## LiRhGa2 (space group Fm-3m)
PBEsol with the coupling to phonons results
electronic specific heat coefficient γ: 6.08 mJ/(mol K²)
expt.: Sommerfeld coefficient = 4.72 mJ/(mol K²)

## epsilon-TiH2 (space group I4/mmm)
PBEsol with the coupling to phonons results
electronic specific heat coefficient γ: 2.58 mJ/(mol K²)
expt.: TiH2 (phase not stated): Sommerfeld coefficient = 4.5 mJ/(mol K²)

## SrAlSi (space group P6_3/mmc)
PBEsol with the coupling to phonons results
electronic specific heat coefficient γ: 4.98 mJ/(mol K²)
expt.: SrAlSi (phase not stated): Sommerfeld coefficient = 5.4 mJ/(mol K²)

## rock-salt HfN
PBEsol with the coupling to phonons results
electronic specific heat coefficient γ: 2.43 mJ/(mol K²)
expt.: Sommerfeld coefficient = 2.72 mJ/(mol K²) (nearly stoichiometric composition)